{"compound": "ordered CdSe0.25S0.75", "space_group": "R3m, rhombohedral", "system": "Se-on-S antisite (Se_S), Wyckoff 3a (0, 0, 0.56), at the chemical potential limit that most favors the defect", "method": "r2SCAN+rVV10 with HSE06 band edges", "formation energy (E_F = E_g/2) [eV]": 0.02}
{"compound": "ordered Ba0.5Sr0.5CuSeF", "space_group": "P4mm, tetragonal", "system": "vacancy on the Sr sublattice (V_Sr), in the growth environment that most promotes this defect", "method": "r2SCAN with HSE06 band edges", "remark": "further charges may be stable", "E_f(q = -2, E_F = E_VBM) [eV]": 2.63}
{"compound": "Heusler SmAg2In", "method": "r²SCAN", "vibrational Helmholtz energy A_vib at 50 K [meV per atom]": 15, "vibrational Helmholtz energy A_vib at 100 K [meV per atom]": 7, "vibrational Helmholtz energy A_vib at 200 K [meV per atom]": -25, "vibrational Helmholtz energy A_vib at 298 K [meV per atom]": -69, "vibrational Helmholtz energy A_vib at 600 K [meV per atom]": -249, "vibrational Helmholtz energy A_vib at 1000 K [meV per atom]": -547}
{"compound": "SrCuSbOSe2", "space_group": "P2_1/m, monoclinic", "system": "vacancy on the Sb sublattice (V_Sb), in the growth environment that most promotes this defect", "method": "r2SCAN with HSE06 band edges", "remark": "further charges may be stable", "formation energy (E_F = E_g/2) [eV]": 1.54}
{"compound": "AlSnSbO6", "space_group": "P-31c, trigonal", "system": "Sb-on-Sn antisite (Sb_Sn)", "method": "DD-RSH-CAM", "remark": "further charges may be stable", "(+1/-1) defect level above the top of the valence band [eV]": 4.56, "(+1/-1) defect level below the bottom of the conduction band [eV]": 0.42}
{"compound": "Mg6Au", "space_group": "Cmcm, orthorhombic", "system": "(101) slab", "method": "r²SCAN", "E_surf [J m⁻²]": 0.87}
{"compound": "NpB2C", "space_group": "R-3m, rhombohedral", "method": "r²SCAN", "Bader volume averaged over Np sites [Å^3]": 18.0, "Bader volume averaged over B sites [Å^3]": 7.4, "Bader volume averaged over C sites [Å^3]": 12.8}
{"compound": "η-Ta2N3", "method": "r2SCAN+SOC", "remark": "The undoped crystal's own electrons and holes change the coefficient by 10 μV/K or more up to 10²¹ per cm³ at 300 K, up to 10²¹ at 600 K and up to 10²¹ at 900 K, and the second set's often at heavier doping and lower temperature too. Those values hang on the overlap, and on giving electrons and holes the same relaxation time. r2SCAN can close a real gap. HSE06 gives these bands no gap", "intrinsic S at room temperature (DOS scattering model) [uV/K]": 13, "intrinsic S at T = 600 K (DOS scattering model) [uV/K]": 26, "intrinsic S at T = 900 K (DOS scattering model) [uV/K]": 40}
{"compound": "NdPa4O10", "space_group": "R-3m, rhombohedral", "system": "neutral vacancy on the O sublattice (V_O), O-rich limit", "method": "r²SCAN", "ΔE_f [eV]": 6.21}
{"compound": "MgInAlSe4", "space_group": "I-4, tetragonal", "system": "under biaxial strain of +0.5% in the (110) plane", "method": "r²SCAN", "average volume per atom [Å^3/atom]": 27.7}
{"compound": "orthorhombic InVO4", "method": "vdW-DF2, Reuss's bound, as under hydrostatic pressure", "compression modulus [GPa]": 69, "experimental value": "bulk modulus 69 GPa (powder, synchrotron X-ray diffraction in a diamond-anvil cell)"}
{"compound": "SiS2", "space_group": "P21/c", "method": "HSE", "theoretical band gap [eV]": 4.12}
{"compound": "CaY2Au4Zn", "space_group": "R-3m, rhombohedral", "method": "r²SCAN", "unscreened plasma energy of the conduction electrons [eV]": 4.49, "minimum principal-axis bare plasma energy ħω_p,min [eV]": 4.42, "lowest-energy plasmon [eV]": 11.96, "LSPR quality factor −ε′/ε″ (λ = 633 nm)": 0.68, "solar absorptance of an opaque sample [%]": 33, "luminous transmittance T_lum for a 10 nm thin film [%]": 37}
{"compound": "Hf3Al4C6", "space_group": "R-3m, rhombohedral", "method": "the RPA on the bulk modulus (on r2SCAN's orbitals)", "random phase approximation (RPA) bulk modulus B [GPa]": 203}
{"compound": "GaB2P2Sb", "space_group": "P3m1, trigonal", "system": "Ge at the P position (Ge_P) (next to 3 B and 1 Ga), 1-in-8 replacement", "method": "GGA-PBEsol", "substitution energy [eV]": 0.17}
{"compound": "MgPt9Al2", "space_group": "P4/mmm, tetragonal", "method": "r²SCAN", "NN Pt–Al separation [angstrom]": 2.72, "d_NN(Pt–Pt) [angstrom]": 2.74, "NN Mg–Pt separation [angstrom]": 2.76}
{"compound": "HfMoS3Te", "space_group": "P3m1, trigonal", "method": "HSE", "remark": "doubtful: it includes the strain energy of another functional's geometry", "E_form [eV per atom]": -0.81}
{"compound": "AgZn2GaSe4", "space_group": "I-42m", "system": "holes", "method": "HSE06+SOC", "S (300 K, doping 1e+18 cm⁻³) [uV/K]": 501, "S (300 K, doping 1e+19 cm⁻³) [uV/K]": 309, "S (300 K, doping 1e+20 cm⁻³) [uV/K]": 144, "S (300 K, doping 1e+21 cm⁻³) [uV/K]": 54}
{"compound": "Mg3Zn4Ga4", "space_group": "Immm, orthorhombic", "method": "r²SCAN", "unscreened plasma energy of the conduction electrons [eV]": 7.15, "minimum principal-axis bare plasma energy ħω_p,min [eV]": 4.40, "lowest-energy plasmon [eV]": 13.18, "solar absorptance of an opaque sample [%]": 26, "luminous transmittance T_lum for a 10 nm thin film [%]": 7, "hyperbolic bandwidth [eV]": 0.27}
{"compound": "Cs2HgF5", "space_group": "P4/mmm, tetragonal", "method": "GGA-PBEsol", "DOS within ~0.2 eV of E_F [states/eV per atom]": 0.779, "shear modulus (VRH average) [GPa]": 5.59, "E_Hill [GPa]": 15.08, "elastic stiffness coefficient c11 [GPa]": 24.77, "elastic stiffness coefficient c12 [GPa]": 5.07, "elastic stiffness coefficient c13 [GPa]": 14.97}
{"compound": "Eu2VO4", "space_group": "C2/m", "method": "r2SCAN+U", "hyperbolic bandwidth [eV]": 0.46, "mean interband ε″ (800–2500 nm)": 4.7}
{"compound": "Cu2C3S3", "space_group": "P-1, triclinic", "system": "(100) slab, outermost layer S, subsurface Cu", "method": "r²SCAN", "work function [eV]": 5.55}
{"compound": "Pt3Ni2", "space_group": "P-1, triclinic", "system": "magnetic moments reversed on every other (100) plane", "method": "r²SCAN", "magnetization M [μB per atom]": 0.00}
{"compound": "MoSSe", "space_group": "Pmma, orthorhombic", "system": "2D slab, layer count 2", "method": "HSE06+D3", "cleavage energy E_cl [J m⁻²]": 0.36}